InGa5ScP7 (R3m); PET-MAD-S 1.6 (machine-learned potential); minimum optical phonon frequency ω_min at the Γ point (imaginary modes negative): 19.89 1/cm
AlGe2N3 (P3m1); DFT (r2SCAN); V/N: 13 A^3/atom
Ca2MgSn8 (P4/mmm); DFT (r2SCAN); Bader partial charge averaged over Ca sites: 1.32 e; Bader partial charge averaged over Mg sites: 1.52 e; Bader partial charge averaged over Sn sites: -0.52 e
Ca4Ta2O9 (P-3c1); DD-r²SCANH with spin-orbit coupling; calculated band gap: 7.5 eV
LaMn4Si2 (Cmmm); DFT (PBEsol); formation energy per atom: -0.4 eV atom⁻¹
ordered InP0.2Sb0.8 (R3m); DFT (PBEsol); c33: 85.96 GPa; c44: 19.25 GPa; Hill-averaged Poisson ratio: 0.298; empirically predicted hardness H_V: 3.223 GPa; polycrystalline longitudinal sound velocity: 3.659 km/s; isotropic aggregate V_S: 1.962 km/s
Cs3RbCa2F9 (P-3m1); DFT (r2SCAN); abs(C_Q) for Ca: 0.195 MHz; highest nuclear quadrupole resonance frequency of calcium: 0.042 MHz
LaIr2Ga5 (Immm); DFT (r2SCAN); ħω_p: 4.63 eV; Fermi-surface rms average of v_F: 6.26 ×10⁵ m/s; ρ·λ: 15.1 ×10⁻¹⁶ Ω m²; lowest Drude plasma frequency: 3.86 eV; Drude plasma energy (maximum over directions): 5.24 eV; figure of merit ρλ along the optimal transport axis: 12.1 ×10⁻¹⁶ Ω m²
Sr3PbNiO6 (R-3c); r²SCAN+U; pressure coefficient of the band gap dE_g/dP: 9.5 meV/GPa; calculated volume deformation potential of the band gap a_V: -1.05 eV; calculated a_V (lowest direct gap): -1.29 eV; normalized volume derivative of the magnetic moment, (V/M)(dM/dV): 0.00; inverse volume compressibility: 110 GPa
SnTcF6 (R-3); DFT (r2SCAN); basal-plane hole effective mass: 2.8 m_e; m_h* along c: 2.2 m_e
indium(II) sulfide (Pnnm); optB88-vdW; V/N: 25 A^3/atom; vs observed: volume 23.29 Å³/atom (diffraction)
K2Co(SeO4)2·2H2O (P-1); r²SCAN+U (remark: without LO-TO splitting); highest-frequency Γ mode without LO–TO splitting: 3565 1/cm
MgTiIr4Zn2 (P4/mmm); DFT (r2SCAN); N(E_F): 0.34 per eV per atom
CdInPSe (R3m); HSE06 with spin–orbit coupling; ratio of a-axis electrical conductivity to relaxation time at 900 K without doping: 0.0016 ×10¹⁸ per Ω m s; intrinsic σ/τ along c at 900 K: 0.0014 ×10¹⁸ per Ω m s
2H-WS2 (P63/mmc), Sn on S's site; r²SCAN+rVV10 with HSE06 band edges; spectral width of the emission at T = 300 K (e⁻ capture, initial q = 0): 0.22 eV
germanium(100) with an YIn3 overlayer; r²SCAN with HSE06 band edges (remark: this method failed its lab check); barrier height Φ_Bn: 0.24 eV; barrier height Φ_Bp: 0.41 eV
hcp MoH; r²SCAN-L; V/N: 9 A^3/atom
La2Ir3AgGe4 (P-4m2); DFT (r2SCAN); elastic constant C11: 204 GPa; elastic constant C12: 92.9 GPa; elastic constant C13: 117 GPa; elastic constant C33: 209 GPa; elastic constant C44: 55.3 GPa; elastic constant C66: 13.2 GPa
Tl2GeClBr3 (Immm); BEEF-vdW; V/N: 36 A^3/atom
C9H7CrO3 (P-1); r²SCAN+rVV10; Cr 3d PDOS per atom integrated over occupied states: 5.1; Cr 3d-band center vs. VBM (occupied states): -1.54 eV; H 1s PDOS per atom integrated over occupied states: 0.6; H 1s-band center vs. VBM (occupied states): -5.74 eV; C 2p PDOS per atom integrated over occupied states: 2.6; C 2p-band center vs. VBM (occupied states): -5.10 eV
YPd5Al (P4/mmm); DFT (r2SCAN); ħω_p: 4.24 eV; Fermi-surface rms average of v_F: 6.47 ×10⁵ m/s; ρ·λ: 18.5 ×10⁻¹⁶ Ω m²; lowest Drude plasma frequency: 4.08 eV; Drude plasma energy (maximum over directions): 4.31 eV; figure of merit ρλ along the optimal transport axis: 18.4 ×10⁻¹⁶ Ω m²
RbKThCl6 (P-31c); r²SCAN+rVV10; electron effective mass m_n* (density of states): 32 m_e; CB effective density of states at 300 K: 4.5e+21 cm⁻³; energy separation to the next conduction band: 0.00 eV; hole effective mass: 8.4 m_e; m_dh*: 11 m_e; effective density of states in the valence band at 300 K: 9.6e+20 cm⁻³
CoPd2Pt6 (P-6m2); DFT (r2SCAN); ρλ figure of merit along the worst transport axis: 27.1 ×10⁻¹⁶ Ω m²
Ba2Rh6SnAs (R-3); DFT (r2SCAN); incompressibility: 113 GPa
CeCrOS2 (C2/m); DFT (r2SCAN); unscreened Drude plasma frequency ħω_p: 0.60 eV; lowest principal unscreened plasma frequency: 0.43 eV; lowest-energy plasmon: 17.20 eV; fraction of incident sunlight absorbed by an opaque specimen: 73 %; visible light transmission (VLT) through a 10 nm film: 55 %; width of the hyperbolic frequency range: 0.00 eV
F-43m GaP(110) on F-43m TaRuSb(110); r²SCAN+rVV10; work of separation per unit area: 1.86 J/m^2; closest atomic contact across the interface: 2.40 Å; interface dipole potential: 0.67 eV
FeCo2Pt9 (P4/mmm); DFT (r2SCAN); Fe 3d PDOS at E_F (states/eV/Fe atom): 0.53; Co 3d PDOS at E_F (states/eV/Co atom): 0.50; Pt 5d PDOS at E_F (states/eV/Pt atom): 0.69
CsPb2Po(CO3)F (R3m); HSEsol; V/N: 24 A^3/atom
KCdVCl6 (Cc); r²SCAN+U+rVV10; EFG tensor eigenvalue V_zz for K: -0.59 ×10²¹ V/m²; potassium electric field gradient (EFG) asymmetry parameter: 0.07; abs(C_Q) for K: 0.866 MHz; highest nuclear quadrupole resonance frequency of potassium: 0.433 MHz; EFG tensor eigenvalue V_zz for Cd: 1.93 ×10²¹ V/m²; cadmium electric field gradient (EFG) asymmetry parameter: 0.70
Sc8As3P3S (R-3m); DFT (r2SCAN); Sc 3d PDOS at E_F (states/eV/Sc atom): 0.55; As 4s PDOS at E_F (states/eV/As atom): 0.001; As 4p PDOS at E_F (states/eV/As atom): 0.063; P 3p PDOS at E_F (states/eV/P atom): 0.053; S 3p PDOS at E_F (states/eV/S atom): 0.011
boron phosphide (001) with a zirconium nitride overlayer; DFT (r2SCAN); specific interfacial energy: 0.80 J/m^2
Ba8P5Se (I-4); r²SCAN+rVV10; elastic constant C16: 0.4 GPa